CaRuO3 (Cmcm): theory against experiment

Debye temperature. Calculations give 467.1 K with SevenNet-0 (machine-learned potential), 579.7 K with PBEsol, 599.1 K with r2SCAN and 556.6 K with PET-OMAD-S (machine-learned potential). Experiment gives 607 K (polycrystal, calorimetric, low-temperature heat capacity).